1. Al3AsSb2 in I-4m2, No. 119: GGA-PBEsol harmonic mean of the directional hole effective masses 0.184 mₑ, shear modulus (VRH average) 31.36 GPa, polycrystalline Young's modulus (Hill) 79.88 GPa, elastic constant C11 107.1 GPa, elastic constant C12 25.66 GPa
2. Re2CoGa in F-43m, No. 216, at the lattice parameters of Mn2CoGa: r2SCAN meta-GGA calculated band-gap energy 0.00 eV
3. tellurantimony (Sb2Te3), uniaxially strained by +1.6% along [1-100]: r2SCAN+D3(BJ) cell volume per atom 32.9 Å³/atom; vs experiment: unstrained Sb2Te3 (R-3m): volume = 31.97 Å³/atom (302 K, diffraction)
4. Ca4YAu5 in P4/mmm: r2SCAN meta-GGA incompressibility 60 GPa
5. Sr2Hf3S8 in C2/m, at 300 K: r2SCAN+rVV10 median heat-carrier MFP 61 nm, median velocity of the phonons responsible for heat conduction 2.2 km/s, median τ of heat-carrying phonons 26 ps
6. KCoO2 in P4/nmm: r2SCAN+U mean vibrational wavenumber of the K sublattice 142 cm⁻¹, mean vibrational wavenumber of the Co sublattice 261 cm⁻¹, mean vibrational wavenumber of the O sublattice 390 cm⁻¹
7. Mg6Se5S in C2/m, No. 12: r2SCAN meta-GGA cell volume per atom 20.0 Å³/atom
8. KPO3 in P2_1/c, No. 14, substitutional sodium on the potassium site, Wyckoff 4e, fractional coordinates (0.23, 0.08, 0.88), defect formation energy minimized over allowed chemical potentials: r2SCAN with HSE06 band edges defect formation energy ΔHD,q (q = 0, EF = EV) 0.06 eV
9. Zr8MnNi in C2/m, No. 12, uniaxially strained by -0.75% along [010]: r2SCAN meta-GGA electronic density of states near the Fermi level (within about 0.2 eV) 1.087 states/eV per atom, E_strained − E_unstrained 0.440 meV/atom, uniaxial stress σ (positive in tension) -1.115 GPa
10. Be2Mg3Se2Te3 in R3m, No. 160, biaxially strained by +1% in the (0001) plane: r2SCAN+rVV10 effective mass of electrons 0.25 mₑ
11. PbZnP2O7 in P2_1/c, No. 14: r2SCAN meta-GGA vibrational frequency with the highest IR intensity 1077 cm⁻¹, integrated intensity of the strongest infrared absorption band 1419 km/mol, total infrared intensity 8361 km/mol, max. polar LO freq. 1184 cm⁻¹
12. Rh2SbAs in Pmn2_1, No. 31: r2SCAN meta-GGA Rh 4d orbital occupancy per atom 8.3, Rh 4d-band center vs. EF (occupied states) -3.11 eV, Sb 5s orbital occupancy per atom 1.6, Sb 5s-band center vs. EF (occupied states) -10.47 eV, Sb 5p orbital occupancy per atom 3.1, Sb 5p-band center vs. EF (occupied states) -4.51 eV
13. ZnMnHfS4 in Imma, No. 74: r2SCAN meta-GGA N(EF) with SOC 0.04 per eV per atom, E_coh with spin-orbit coupling 4.53 eV/atom
14. M'-TmTaO4: HSE06 hybrid DFT (remark: 4f levels left out) calculated direct band gap 6.12 eV, calculated Eg^SOC 5.66 eV, calculated minimum direct band gap with spin-orbit coupling 6.02 eV
15. Sr2Mg6Ge3 in P-62m, No. 189: r2SCAN meta-GGA cell volume per atom 24.8 Å³/atom
16. PrNbO4(110)/Ge(111), fit 2: r2SCAN+rVV10 W_sep 1.01 J m⁻², minimum distance across the interface d_min 1.86 Å, interface dipole Δ -1.64 eV